Simulation summary

Q: What does r2SCAN+rVV10 give for Ba3Zn2Sb2As2 [#12]?
A: The electrons per atom (filled shells, Sb 5p) is 4.4, the band centre from the Fermi level (filled shells, Sb 5p) is -2.30 eV, the electrons per atom (filled shells, As 4s) is 1.8, the band centre from the Fermi level (filled shells, As 4s) is -10.45 eV, the electrons per atom (filled shells, As 4p) is 4.8 and the band centre from the Fermi level (filled shells, As 4p) is -2.24 eV.

Q: What does r2SCAN+rVV10 give for ammonium fluorotitanate [#164]?
A: The mean Bader charge (N) is -1.13 e, the mean Bader charge (H) is 0.51 e, the mean Bader charge (Ti) is 2.53 e and the mean Bader charge (F) is -0.72 e.

Task: estimate the r²SCAN result for tetragonal platinum(II) sulfide (-1.5% equibiaxial strain in (100)).
Answer: lowest optical phonon at the zone centre (negative if imaginary) 108.7 cm⁻¹

Q: What does r2SCAN+rVV10 give for BiGe4Te5 [Immm]?
A: The states at Fermi level with spin-orbit coupling is 0.21 per eV per atom.

Q: What does HSE give for Nb2PdTe6 [#12]?
A: The calculated band gap with spin-orbit coupling is 0.00 eV.

Q: What does r2SCAN+rVV10 give for La2NTe [#66]?
A: The electron density of states mass is 0.69 m_e, the effective density of conduction states at 300 K is 1.4e+19 per cm³, the distance to the next conduction band of its spin is 0.20 eV, the hole mass is 0.93 m_e, the hole density of states mass is 1.5 m_e and the effective density of valence states at 300 K is 4.6e+19 per cm³.

Q: What does r2SCAN+rVV10 give for C14H10BrNS [#2]?
A: The elastic constant (C11) is 15.9 GPa, the elastic constant (C12) is 9.6 GPa, the elastic constant (C13) is 10.1 GPa, the elastic constant (C22) is 17.6 GPa, the elastic constant (C23) is 10.5 GPa and the elastic constant (C33) is 18.3 GPa.

Q: What does r2SCAN+rVV10 with HSE06 band edges give for P6/mmm NdGa2(0001) on C2/m Lu2Si2O7(010) (remark: this method failed a lab check: a barrier's change between two metals on one substrate; 4f levels left out)?
A: The electron barrier is 1.13 eV and the hole barrier is 5.59 eV.

Q: What does HSE06 + spin-orbit coupling give for electrons as charge carriers in KLi6BiO6 [#166]?
A: The Seebeck coefficient at 900 K (doping 1e+18 per cm³) is -557 μV/K, the Seebeck coefficient at 900 K (doping 1e+19 per cm³) is -360 μV/K and the Seebeck coefficient at 900 K (doping 1e+20 per cm³) is -175 μV/K.

Q: What does HSE give for BaPtZnIn [#160]?
A: The elastic Debye temperature is 164.2 K.

Task: estimate the r²SCAN result for Y5HfP6 [#12].
Answer: width of hyperbolic range 0.00 eV and mean interband ε2 from 800 to 2500 nm 2.5

Q: What does r2SCAN+rVV10 give for Mn3Te8 [R-3]?
A: The site moments (Mn) is 4.25 μB.

Task: estimate the r²SCAN result for calcium zirconate [#161].
Answer: vibrational free energy (50 K) 61 meV/atom, vibrational free energy (100 K) 60 meV/atom, vibrational free energy (200 K) 52 meV/atom, vibrational free energy (298 K) 35 meV/atom, vibrational free energy (600 K) -52 meV/atom and vibrational free energy (1000 K) -224 meV/atom

Task: estimate the r2SCAN+U result for La4FeGa3O12 [#2].
Answer: bulk modulus 184 GPa

Task: estimate the r2SCAN+U+rVV10 shifted to the HSE06 gap result for Rb2MnBrCl5 [#107].
Answer: refractive index at long wavelengths 2.03, electronic permittivity 4.14, refractive index at 589 nm 2.41, birefringence at long wavelengths 0.088, birefringence at 589 nm 0.257 and onset of direct absorption at 1 per μm 2.00 eV

Q: What does r²SCAN give for a (10-10) slab of WC-type zirconium monotelluride (Zr termination above Te and, on the other side, Te termination above Zr)?
A: The mean surface energy is 1.29 J/m² and the mean tensile surface stress averaged over directions is 0.6 N/m.

Q: What does GGA-PBEsol give for Sr2Pd2Ag [#71] (shear strain of +0.75% between the [010] and [100] directions)?
A: The lowest optical phonon at the zone centre (negative if imaginary) is 71.31 cm⁻¹.

Q: What does r2SCAN+rVV10 give for Na2Hf2SnSe6 [#12]?
A: The quadrupole coupling size (Hf) is 111 MHz, the highest NQR line (Hf) is 22.9 MHz, the field gradient Vzz (Sn) is -2.91 ×10²¹ V/m² and the field gradient's asymmetry (Sn) is 0.23.

Task: estimate the r²SCAN result for LaMgSn6 [#123].
Answer: electrons per atom (filled shells, Sn 5p) 2.5 and band centre from the Fermi level (filled shells, Sn 5p) -3.06 eV

Task: estimate the r2SCAN+U result for Ba2SmMoO6 [#2].
Answer: Neel temperature without 4f moments 30 K, mean field temperature without 4f moments 55 K and Curie Weiss temperature without 4f moments -52 K

Task: estimate the r²SCAN result for La2Au4ZnBi [#164].
Answer: colour CIELAB (L*) 79, colour CIELAB (a*) -4, colour CIELAB (b*) 7 and colour CIELAB (C*) 7

Task: estimate the SOGGA result for Fe9Al2Ga [#12] (C2/m atomic arrangement) (remark: doubtful: it includes the strain energy of another functional's geometry).
Answer: formation energy -0.18 eV/atom

Q: What does r2SCAN+rVV10 give for CsTlHI3 [#63]?
A: The energy above hull is 80 meV/atom, the cohesive energy is 2.42 eV/atom, the density is 4.59 g/cm³ and the formation energy with spin-orbit coupling is -0.744 eV/atom.

Task: estimate the r²SCAN result for Y4SiN3 [#194] (remark: metallic, and in good metals electrons carry most of the heat).
Answer: bulk over shear modulus 1.45, longitudinal sound speed 7.02 km/s, transverse sound speed 4.20 km/s, mean sound speed 4.65 km/s, Debye temperature 541 K and minimum lattice thermal conductivity 1.3 W/(m K)

Q: What does r²SCAN give for YAgCr2O8 [I-4]?
A: The mean Bader charge (Ag) is 0.89 e, the mean Bader charge (Y) is 2.35 e, the mean Bader charge (Cr) is 2.21 e and the mean Bader charge (O) is -0.96 e.

Q: What does r²SCAN give for sodium yttrium orthosilicate [#62]?
A: The net magnetic moment is 0.00 μB/atom.

Task: estimate the r²SCAN result for SrCaMoO5 [#5].
Answer: net magnetic moment 0.00 μB/atom

Q: What does r2SCAN+rVV10 give for NiCoSe2 [#115]?
A: The electrons per atom (filled shells, Ni 3d) is 8.8, the band centre from the Fermi level (filled shells, Ni 3d) is -2.27 eV, the electrons per atom (filled shells, Co 3d) is 7.7, the band centre from the Fermi level (filled shells, Co 3d) is -2.99 eV, the electrons per atom (filled shells, Se 4p) is 4.5 and the band centre from the Fermi level (filled shells, Se 4p) is -4.35 eV.

In experiments on MgFe2O4 (spinel, Fd-3m), the bulk modulus is 170.5 GPa (300 K, powder XRD equation of state).
Task: estimate the r2SCAN+U result for magnesium ferrite [#74].
Answer: bulk modulus 184 GPa

Task: estimate the r²SCAN result for Sr2Pd4AlSn3 [#115].
Answer: states at Fermi level with spin-orbit coupling 0.53 per eV per atom

Q: What does HSE12s give for HfZr2BC [#15]?
A: The calculated band gap is 0.00 eV.

Q: What does SevenNet-0+D3(BJ) (machine-learned potential) give for Al2Se5 [C2/m] (-3% uniaxial strain along [010], other dimensions held)?
A: The energy relative to the unstrained cell is 5.877 meV/atom and the uniaxial stress, positive in tension is -2.587 GPa.